First-principles data

Compound	Symmetry	Case	measured	Method	Cell volume per atom [Å^3/atom]
Y2O2Te	P-3m1	-	-	PBEsol	18.4
Sr2LuSbO6	C2/m	-	-	r2SCAN	13.8
InGaAl3P5	R3m	-	-	PBEsol	21.3
SiO2	Pnma	-	SiO2 (P3221): volume = 13.03 Å³/atom (diffraction)	PBEsol	11.8
Al3PSb2	P3m1	+1.6% uniaxial strain along [0001]	-	PBEsol	26.4
CuAlxGa1−xTe2 (x = 0.875)	I-42d	chemically disordered alloy	-	r²SCAN+rVV10	27.0
NaLiTi2O4	P1	-	-	r²SCAN+U	10.3
Ti5TaSiC3	P3m1	-	-	LDA	12.8
NaPb2BiSe4	P2/m	-	-	r²SCAN+rVV10	27.4
HgCd3Te4	P-43m	-	-	r²SCANh	35.1
SbGa3P2As2	Cm	-	-	GFN1-xTB (tight binding)	22.0
LiLa2NbO6	P21/c	+1.2% biaxial strain in the (001) plane	-	SevenNet-0 (machine-learned potential)	13.5
CuTe	C2/m	-	CuTe (Pmmn): volume = 22.45 Å³/atom (diffraction)	r2SCAN	23.3
CrRh	Pmma	at 4 GPa	-	PBEsol	12.2
U3Np2P2	C2/m	-	-	r2SCAN	19.7
Sr2Mg2Cu	C2/c	-	-	r2SCAN	30.5
SnSb2Te4	R-3m	-	volume = 31.94 Å³/atom (diffraction)	LDA	30.8
Y6InAl2	Immm	-	-	r2SCAN	28.5
Ca2Pt4Sn3Sb	P-4m2	-	-	r2SCAN	22.6
InSbTe2	R-3m	-	-	PET-OMAD-S (machine-learned potential)	30.5
RhS2O6F2	P-1	-	-	r²SCAN+rVV10	13.3
Cu3Sc2AlO6	C2/m	-	-	PBEsol	11.7
Cs3VO2(SO4)2	P2/c	-	-	r2SCAN	19.9
Al4SbP3	Amm2	-	-	GFN1-xTB (tight binding)	22.1